DFT results

| formula | symmetry | functional | result | experiment |
|---|---|---|---|---|
| rutile HfO₂ | - | first-order quasi-harmonic phonons in HSE06 (with r2SCAN's k-mesh correction) | coefficient of linear thermal expansion αL at room temperature, averaged over directions (HSE06 hybrid functional) 2.9 ×10⁻⁶ K⁻¹; average linear CTE (300–1000 K, HSE06) 3.9 ×10⁻⁶ K⁻¹; Grüneisen γ (300 K, HSE06) 0.75; isochoric temperature derivative of pressure at room temperature from the HSE06 hybrid functional 1.89 MPa/K; HSE06 bulk modulus (Reuss average) at room temperature 217.7 GPa; Cp(300 K) from HSE06 57.9 J/(mol K) | HfO2 (PbCl2 type, Pnma): bulk modulus 340 GPa; HfO2 (monoclinic, P21/c): linear thermal expansion coefficient 6.3 10⁻⁶/K (298 to 1773 K); HfO2 (phase not stated): heat capacity 60.25 J/(mol K) (298.15 K) |
| La3Se4 | I-43d | first-order quasi-harmonic phonons in HSE06 (with r2SCAN's k-mesh correction) | coefficient of linear thermal expansion αL at room temperature, averaged over directions (HSE06 hybrid functional) 20.4 ×10⁻⁶ K⁻¹; Grüneisen γ (300 K, HSE06) 2.69; isochoric temperature derivative of pressure at room temperature from the HSE06 hybrid functional 4.14 MPa/K; HSE06 bulk modulus (Reuss average) at room temperature 63.5 GPa; Cp(300 K) from HSE06 182.0 J/(mol K); mean atomic volume at room temperature from the HSE06 hybrid functional with lattice vibrations included 27.02 Å³/atom | volume 26.56 Å³/atom (diffraction) |